Calculated properties

At the rev-vdW-DF2 level, HgSiSbH in P3m1 shows a compression modulus of 15 GPa.

At the r2SCAN+rVV10 level, Ba3Sr2Ir intermetallic in C2/c shows a total spin moment (SOC included) of 0.26 μB per formula unit.

At the r2SCAN+rVV10 level, the thallium silver telluride Tl3AgTe2 in P21/c shows a stiffness matrix element C11 of 49.3 GPa, a stiffness matrix element C12 of 19.7 GPa, a stiffness matrix element C13 of 26.3 GPa, a stiffness matrix element C22 of 36.4 GPa, a stiffness matrix element C23 of 21.9 GPa and a stiffness matrix element C33 of 55.5 GPa.

According to rVV10, CuC4N2H4Cl2 in C2/m has a total magnetic moment per atom of 0.08 μ_B/atom.

At the r2SCAN level, Zr4Rh3Ir intermetallic in I4/mmm shows a G of 28.9 GPa, a modulus of elasticity in tension of 82.1 GPa, a negative ratio of transverse to axial strain of 0.42, a calculated density of 10.1 g/cm^3, a bulk modulus under hydrostatic loading of 171 GPa and a universal elastic anisotropy index of 1.3.

According to r2SCAN, a (0001) slab of zirconium gallium carbide Zr3GaC2 in P63/mmc has a surface formation energy of 1.92 J m-2.

At the PBE0 level, B33 ZrNi shows a formation energy from the elements of -0.45 eV/atom. Experiment gives ZrNi (Cmcm) a formation enthalpy of -101 kJ/mol, or -0.523 eV per atom (by direct synthesis calorimetry).

At the r2SCAN level, calcium aluminum pentahydride in P21/c shows an rms displacement u_rms of H along [100] at T = 298 K of 0.158 Å, an rms displacement of H along the b axis at 298 K of 0.168 Å and an rms displacement of H along c at 298 K of 0.152 Å.

At the PBEsol level, Co5Al3 intermetallic in Cmmm shows a total magnetic moment per atom of 0.48 μ_B/atom.

According to r2SCAN+U+rVV10, Al2CrCl8 in Pca21 has a stiffness matrix element C11 of 20.1 GPa, a stiffness matrix element C12 of 5.9 GPa, a stiffness matrix element C13 of 7.5 GPa, a stiffness matrix element C22 of 35.0 GPa, a stiffness matrix element C23 of 4.3 GPa and a stiffness matrix element C33 of 16.8 GPa.

According to r2SCAN+U+rVV10, RbWCl6 in C2/c has a V/N of 26.3 A^3/atom.

According to r2SCAN, the lanthanum yttrium oxide La3YO6 in Ia-3 has an electric field gradient V_zz at O of 1.86 ×10²¹ V/m², an O quadrupolar asymmetry parameter η_Q of 0.11, a modulus of the oxygen nuclear quadrupole coupling e²Qq/h of 1.15 MHz and a highest ν_NQR(O) of 0.344 MHz.